{"compound": "Cs2RbAlH6", "space_group": "Fm-3m", "method": "r²SCAN", "volume [A^3/atom]": 18}
{"compound": "A-type lanthanum sesquioxide", "system": "Co atom occupying a La lattice site (CoLa)", "method": "r2SCAN with HSE06 band edges", "emission FWHM at room temperature for electron capture in charge state 0 [eV]": 0.67}
{"compound": "Ag3Sn(001) (Pmmn)/RbHoSe2(10-14) (R-3m)", "method": "r2SCAN+rVV10 with HSE06 band edges", "remark": "this method failed a lab check: a barrier's change between two metals on one substrate; 4f levels left out", "ΦBn [eV]": 0.91, "ΦBp [eV]": 1.65}
{"compound": "tetragonal lithium metaborate", "method": "r²SCAN", "max. principal κL (300 K, BTE, r2SCAN) [W/m·K]": 37.63}
{"compound": "NbIr2", "space_group": "Cmcm", "method": "MACE-MPA-0 (machine-learned potential)", "lowest ω_opt(Γ) (< 0 if imaginary) [cm^-1]": 101.4}
{"compound": "TlBiTe2(0001) (R-3m) on top of GaAs(111)A (F-43m), coincidence cell 2", "method": "r2SCAN+rVV10 with HSE06 band edges", "barrier height for holes going from TlBiTe2 to GaAs [eV]": 0.0660, "barrier height for electrons going from GaAs to TlBiTe2 [eV]": -1.04}
{"compound": "Rb2IrN2", "space_group": "#164", "system": "(11-20) face", "method": "r²SCAN", "surface energy [J/m2]": 0.3}
{"compound": "Ni2IO6", "space_group": "#5", "method": "r2SCAN+U, at 300 K with vibrations", "finite-temperature volume V at room temperature (r²SCAN+U, vibrations included) [A^3/atom]": 10.62}
{"compound": "K6OPo2", "space_group": "#164", "method": "r2SCAN+D3(BJ)-ATM", "directional harmonic mean hole mass ⟨1/mh*⟩⁻¹ [m_0]": 0.942}
{"compound": "Mg2PtCu", "space_group": "#123", "method": "HSE", "GH [GPa]": 33.36, "polycrystalline Young's modulus (Hill) [GPa]": 89.86, "VRH Poisson's ratio": 0.347, "aggregate compressional wave velocity VP [km s⁻¹]": 4.168, "speed of sound (shear waves, polycrystal) [km s⁻¹]": 2.019, "Debye temperature (elastic) [K]": 270.4}
{"compound": "YCo2Al", "space_group": "#51", "method": "r2SCAN+SOC", "μ₀M_spin [T]": 0.56}
{"compound": "rocksalt europium monotelluride", "measured": "volume 35.68 Å³/atom (diffraction)", "method": "rev-vdW-DF2", "volume [A^3/atom]": 34}
{"compound": "Ag3Cd2AsO6", "space_group": "#12", "system": "+3.6% shear deformation between [010] and [100]", "method": "HSE", "⟨dNN⟩ [Å]": 1.980, "smallest first-neighbour distance of cadmium [Å]": 2.272, "maximum distance from Cd to its first-shell neighbors [Å]": 2.337}
{"compound": "PtAsBr", "space_group": "P42/mmc", "method": "r2SCAN+rVV10", "Pt 5d contribution to N(EF) in states per eV per Pt atom": 0.21, "As 4s contribution to N(EF) in states per eV per As atom": 0.058, "As 4p contribution to N(EF) in states per eV per As atom": 0.14, "Br 4p contribution to N(EF) in states per eV per Br atom": 0.083}
{"compound": "Li4PaO5", "space_group": "#87", "method": "r²SCAN", "O spin moment magnitude (with SOC) [Bohr magnetons]": 0.13, "net spin moment μS from a spin-orbit calculation [μB per formula unit]": 0.79}
{"compound": "Ta2NiSe7", "space_group": "#12", "method": "r2SCAN+rVV10", "ρλ along the worst axis [×10⁻¹⁶ Ω m²]": 287}
{"compound": "La2RuSi3", "space_group": "#69", "method": "r²SCAN", "ΔHf [eV atom⁻¹]": -0.8}
{"compound": "Sr5Ag2In", "space_group": "#69", "method": "GGA-PBEsol", "DOS within ~0.4 eV of EF [states/eV per atom]": 0.806}
{"compound": "W5Si3 on InP(110)", "method": "r2SCAN with HSE06 band edges", "remark": "this method failed its lab check", "ΦBn [eV]": 0.27, "ΦBp [eV]": 1.07}
{"compound": "Ca3AgBi3", "space_group": "#12", "method": "r2SCAN+rVV10", "Ag 4d PDOS per atom integrated over occupied states": 9.9, "centroid of the occupied Ag 4d PDOS (EF = 0) [eV]": -5.18, "Bi 6s PDOS per atom integrated over occupied states": 1.8, "centroid of the occupied Bi 6s PDOS (EF = 0) [eV]": -11.00, "Bi 6p PDOS per atom integrated over occupied states": 4.4, "centroid of the occupied Bi 6p PDOS (EF = 0) [eV]": -2.38}
{"compound": "GdMnNi2Cu2", "space_group": "#44", "method": "r²SCAN", "volume [A^3/atom]": 14}
{"compound": "Bi3(TeO6)(BO3)", "space_group": "#173", "system": "Te on the Bi site (TeBi)", "method": "DD-RSH-CAM", "E(+/3-) - E_VBM [eV]": 3.58, "E_CBM - E(+/3-) [eV]": 1.27}
{"compound": "C16H15CdClN2O2S", "space_group": "#2", "method": "r2SCAN+rVV10", "average Bader charge of N [e]": -1.39, "average Bader charge of H [e]": 0.09, "average Bader charge of Cd [e]": 1.29, "average Bader charge of C [e]": 0.19, "average Bader charge of O [e]": -1.20, "average Bader charge of S [e]": 0.16}
{"compound": "full-Heusler Fe2TaAl", "space_group": "Fm-3m", "method": "r2SCAN shifted to the HSE06 gap", "static index of refraction (electronic only)": 4.46, "ε∞": 19.9, "real part of the complex refractive index at 589 nm": 5.84, "threshold energy for direct absorption of 1 per micrometer [eV]": 1.81, "calculated absorption onset energy minus bandgap [eV]": 0.00, "threshold energy for direct absorption of 10 per micrometer [eV]": 2.01}